Calculated properties

r2SCAN+U run on rhombohedral SrCrF6 [R-3, no. 148] finished: convex hull distance ΔE_hull = 31 meV per atom, mass density = 3.53 g/cc
B3LYP run on hcp magnesium [P6_3/mmc, no. 194] finished: G (polycrystalline average) = 19.6 GPa, Young's modulus (isotropic average) = 49.5 GPa, aggregate Poisson's ratio = 0.262, C11 = 57.2 GPa, C12 = 21.0 GPa, C13 = 22.5 GPa [expt.: shear modulus 16.5 GPa (298 K), Young's modulus 45 GPa (soft), Poisson's ratio 0.29 (>99% pure), C11 59.2 GPa (hexagonal, single crystal, 298 K, adiabatic), C12 26.2 GPa (experimental value quoted from the AIP Handbook), C13 21.4 GPa (single crystal, 298 K, adiabatic, ultrasonic pulse)]
r2SCAN meta-GGA run on monoclinic Ca11Fe2N10 [Cm, no. 8] finished: E_f = -0.89 eV/atom
r2SCAN+rVV10 run on YbCl3 [P42/mnm] finished: Bader volume averaged over Yb sites = 13.8 Å^3, Bader volume averaged over Cl sites = 31.9 Å^3
r2SCAN+U run on orthorhombic Mn4O3F5 [Imm2, no. 44] finished: normalized volume derivative of the magnetic moment, (V/M)(dM/dV) = 0.21, bulk modulus B = 118 GPa
PBE+D3 run on hexagonal Ba3MgSb2O9 [P6_3/mmc, no. 194] finished: E_f = -2.37 eV/atom
r2SCAN meta-GGA run on LaCo2Al9 [I41/amd], (110) surface, no spin finished: E_surf = 1.29 J m-2
r2SCAN meta-GGA run on hexagonal TaMoGaC [P-6m2, no. 187] finished: lightness (L*) = 76, a* = -2, b* value = 2, CIELAB chroma = 3
r2SCAN+U run on orthorhombic K2BaCu(NO2)6 (potassium barium hexanitrocuprate(II)) [Fmmm, no. 69] finished: average volume per atom = 14.5 Å³/atom [expt.: volume 14.61 Å³/atom (diffraction)]
r2SCAN meta-GGA run on monoclinic Pd2PtCu2Au2 [C2/m, no. 12] finished: principal EFG component Vzz at the Pd site = 2.21 ×10²¹ V/m², Pd-site field-gradient asymmetry parameter = 0.34, abs(CQ) for Pd = 35.3 MHz, Pd NQR frequency ν_NQR (highest line) = 10.4 MHz, principal EFG component Vzz at the Cu site = -0.84 ×10²¹ V/m², Cu-site field-gradient asymmetry parameter = 0.74
r2SCAN+rVV10 run on Li(100)/Tc(0001) interface, lattice match 3 finished: work of separation (WoS) = 2.04 J m-2, shortest interfacial contact distance = 2.61 Å, contact potential difference Φ(Li) − Φ(Tc) = -1.67 eV
r2SCAN+rVV10 run on tetragonal Cu2WSe4 (copper tungsten selenide) [P-42m, no. 111] finished: average volume per atom = 23.9 Å³/atom